First-principles data

TaIrCoZn [F-43m] was studied in MN12-SX, where its calculated band gap equals 0.0 eV. monoclinic C₁₁H₁₁ClN₄O₂ [Cc] was studied in r2SCAN+rVV10, where its calculated band gap equals 3.3 eV. Within HSE06 hybrid DFT, triclinic C₂₂H₁₈N₄O₄ [P1̄] is found to have a calculated band gap of 2.3 eV. Re2N [P63/mmc] was studied in r2SCAN meta-GGA, where its calculated band gap equals 0.0 eV. tetragonal selenium trioxide [P4̄2₁c] (at p = 4 GPa) was studied in GW (G0W0@r2SCAN), where its calculated band gap equals 5.1 eV. Within HSE06 hybrid DFT, tetragonal CdBeSe₂ [I4̄2d] is found to have a calculated band gap of 2.8 eV. Within HSE06+D3, trigonal Pb₂Bi₂Te₂Se₂S [P3̄m1] is found to have a calculated band gap of 0.5 eV. monoclinic C₄H₉ClN₂ [C2/c] was studied in HSE06 hybrid DFT, where its calculated band gap equals 5.7 eV. Within HSE06 hybrid DFT, monoclinic Y₆SnGe₂Se₃ [C2/m] is found to have a calculated band gap of 0.0 eV. Within HSE06 hybrid DFT, tetragonal CsK₂CrO₄ [I4̄2m] is found to have a calculated band gap of 2.3 eV. Within HSE06 hybrid DFT, cubic Ca₃NF₃ [Pm3̄m] is found to have a calculated band gap of 3.4 eV. Within DD-r2SCANH, orthorhombic SrCa₂MoN₄ [Pmn2₁] (at p = 8 GPa) is found to have a calculated band gap of 3.9 eV. Within HSE06 hybrid DFT, trigonal LiYCd₂Te₄ [P3m1] is found to have a calculated band gap of 1.2 eV. hexagonal Mg₆Se₅S [P6̄2m] was studied in HSE06 hybrid DFT, where its calculated band gap equals 3.5 eV. orthorhombic TaNb₂C₂ [Immm] was studied in r2SCAN meta-GGA, where its calculated band gap equals 0.0 eV. monoclinic Ca₂NiOsO₆ [P2₁/c] was studied in HSE06 hybrid DFT, where its calculated band gap equals 1.0 eV. Experiment gives it a band gap of 0.33 eV (polycrystal, transport gap from activated four-probe dc conductivity). Within r2SCAN meta-GGA, hexagonal ordered Zr₀.₅Ti₀.₅As [P6₃mc] is found to have a calculated band gap of 0.0 eV. Ra2CuScO4 [P4/mmm] was studied in HSE06 hybrid DFT, where its calculated band gap equals 3.6 eV. Within HSE06 hybrid DFT, MgZnHg2Te4 [I-42m] (+3% biaxial strain in the (001) plane, other dimensions held) is found to have a calculated band gap of 1.0 eV. Within PBEsol+DMFT, tetragonal Ta₂Mn₃Al [P4/mmm] (under biaxial strain of -1.2% in the (110) plane) is found to have a calculated band gap of 0.0 eV. triclinic Ca₃Mg₅Si₈O₂₄ [P1] was studied in HSE06 hybrid DFT, where its calculated band gap equals 6.8 eV. Within HSE06 hybrid DFT, a disordered solid solution of AgInSe₁.₈Te₀.₂ [I4̄2d] is found to have a calculated band gap of 0.9 eV. Within HSE06 hybrid DFT, cubic vanadium dioxide [Fd3̄m] is found to have a calculated band gap of 1.2 eV. In the lab, VO2 (P21/c) shows a band gap of 0.6 eV. monoclinic MnV₂S₆ [C2/m] was studied in HSE06 hybrid DFT, where its calculated band gap equals 0.1 eV. rhombohedral magnesium cyanamide [R3̄m] (uniaxial strain ∥ [0001]: +1%, transverse dimensions constant) was studied in HSE06 hybrid DFT, where its calculated band gap equals 5.0 eV. Within DSH, orthorhombic ordered Sc₀.₂₅Ga₀.₂₅Al₀.₅N [Pmm2] (+4.5% biaxial strain in (001), no Poisson relaxation) is found to have a calculated band gap of 4.2 eV. orthorhombic LiBaSbS₃ [Pbam] was studied in HSE06 hybrid DFT, where its calculated band gap equals 2.8 eV. A (010) slab of Ti₂Al (approx. thickness 9 Å, Cd instead of the outermost Al) was studied in r2SCAN meta-GGA, where its calculated band gap equals 0.0 eV. Within r2SCAN meta-GGA, monoclinic Ca₆PdIn₃ [P2₁/m] is found to have a calculated band gap of 0.0 eV. Within HSE06 hybrid DFT, Cu3NbTe3Se [R3m] is found to have a calculated band gap of 1.5 eV. Within SCAN, monoclinic Ba₆Bi₃IBr₂ [C2/m] is found to have a calculated band gap of 1.1 eV. Within B3PW91, monoclinic MgHg₂S₃ [Cc] (uniaxially strained by +3.6% along [010]) is found to have a calculated band gap of 1.8 eV.